First-principles data

We ran HSE06 on marcasite FeS₂ (space group Pnnm) and found that its highest Γ-point phonon frequency without LO–TO splitting (HSE06) is 499 1/cm, its HSE06 integrated intensity of the strongest infrared band is 131 km/mol per formula unit, its ΣI_IR/V (all modes, HSE06) is 8.00 km/mol per Å³, its fraction of the total IR intensity in the strongest line (HSE06) is 40 % and its ν (strongest IR line, HSE06) is 433 1/cm. In experiments on FeS2 (Pnnm), the highest zone-centre phonon is 455 cm⁻¹ (Raman scattering). When a (101)-oriented Zn₃SeS₂ surface (space group Cc) (Zn₃SeS₂ termination above Zn₃SeS₂, from the bulk band edges) is calculated with HSE06, the surface electron affinity χ is 3.58 eV. When Ca2Ni15Zn2 (space group R-3m) is calculated with r²SCAN, the shear modulus G is 71.2 GPa, the Young's modulus (Y) is 184 GPa, the Poisson coefficient is 0.29, the calculated density is 7.59 g/cc, the modulus of hydrostatic compression is 147 GPa and the universal anisotropy factor A_U is 0.11. We ran HSE06 on MnSb₂O₆ (space group P321) (element: Cu) and found that its average binding energy of interstitial Cu is -1.35 eV, its volume expansion upon Cu insertion is 24.3 % and its calculated bandgap of the Cu-filled structure is 1.48 eV. When Mn₂FeAs (space group F-43m) (+3% biaxial strain in the (110) plane, other dimensions held) is calculated with PBEsol (remark: doubtful), the density of electronic states g(E) within roughly 0.2 eV on either side of the Fermi level is 0.781 states/eV per atom, the mean carrier speed at the Fermi energy is 1.636 10⁵ m/s, the spin polarisation in the vicinity of the Fermi level is 96.24 %, the largest local spin magnetic moment μ_spin is 2.739 μB, the E_MAE (easy axis > 0) is 0.006 meV atom⁻¹ and the uniaxial magnetocrystalline anisotropy constant K_u (positive for easy axis) is 0.077 MJ/m³. When L12 NbRu₃ (+2% uniaxial strain along [001], other dimensions held) is calculated with r²SCAN, the frequency of the lowest Γ-point optical mode (negative values denote imaginary frequencies) is 123.9 1/cm. We ran r²SCAN on BaFeAl₃ (space group Pm-3m) and found that its Drude plasma frequency is 2.00 eV, its v_F,rms is 3.33 ×10⁵ m/s and its resistivity–mean free path product (ρλ) is 44.5 ×10⁻¹⁶ Ω m². We ran r²SCAN on Zr₃(AsO₄)₄(O₂)₂ (space group P-1) and found that its single-crystal elastic constant C11 is 85.6 GPa, its single-crystal elastic constant C12 is 28.4 GPa, its single-crystal elastic constant C13 is 32.5 GPa, its single-crystal elastic constant C22 is 77.2 GPa, its single-crystal elastic constant C23 is 17.4 GPa and its single-crystal elastic constant C33 is 65.7 GPa. When Y₄N₂Te₂S (space group C2/m) is calculated with r2SCAN + spin-orbit coupling (remark: The undoped crystal's own electrons and holes change the coefficient by 10 μV/K or more up to 10¹⁸ per cm³ at 900 K, and the second set's often at heavier doping and lower temperature too. Those values hang on the gap, and on giving electrons and holes the same relaxation time. r2SCAN usually makes a gap too narrow. HSE06 gives these bands a gap of 1.51 eV), the intrinsic Seebeck coefficient at 600 K is 205 uV/K and the intrinsic Seebeck coefficient at 900 K is 75 uV/K. We ran r2SCAN+rVV10 on ScZrSb2 (space group I41/amd) and found that its ρλ figure of merit along the worst transport axis is 28.5 ×10⁻¹⁶ Ω m². We ran r2SCAN+rVV10 on BeSiN₂(100)/TiO₂(100) (P4₂/mnm) and found that its ideal work of separation is 2.43 J/m2, its minimum interfacial distance is 1.65 Å and its interfacial dipole energy is -0.477 eV. When CsFe₄Al₇O₁₇ (space group P6₃/mmc) is calculated with r2SCAN+U, the calculated VBM–CBM gap is 2.44 eV. When Ba3Sr3As4P2 (space group P-62m) is calculated with r2SCAN+rVV10, the m_h* (ab plane) is 1.6 m_0 and the hole eff. mass (c direction) is 0.54 m_0. When CaY₂SnO₆ (space group R3) is calculated with r²SCAN, the in-plane electron effective mass m*_ab is 0.52 m_0 and the electron mass parallel to the c-axis is 0.50 m_0. We ran r2SCAN-L on Ba₂FeSbO₆ (space group Fm-3m) (remark: not the ground state) and found that its ΔH_f is -2.26 eV atom⁻¹. When Sr₃GaSb₃ (space group P2₁/c) is calculated with HSE06, the calculated smallest direct gap is 0.89 eV, the calculated E_gap with SO coupling is 0.59 eV and the calculated minimum vertical band gap in the presence of SOC is 0.69 eV.